Computed values

[SG4] (11-20) VWTaC3 surface (space group No. 156), thickness t = 7.6 Å: work function = 4.18 eV
[M11-L] Zr2Al (space group I4/mcm), +3% uniaxial strain along [100]: density of states within about 0.2 eV of the Fermi level = 1.060 states/eV per atom
[HSEsol] β-brass (CuZn): elastic constant C33 = 141 GPa, elastic constant C44 = 100 GPa, elastic constant C66 = 100 GPa [observed: C44 82.3 GPa (0 K, ultrasonic pulse-echo down to 4.2 K)]
[PBEsol] CsZnInF6 (space group No. 149): lowest optical phonon at the zone centre (negative if imaginary) = 55.40 cm⁻¹, mean electronic relative permittivity = 2.145, long-wavelength refractive index (mean over directions) = 1.464, birefringence (extraordinary less ordinary index) = -0.038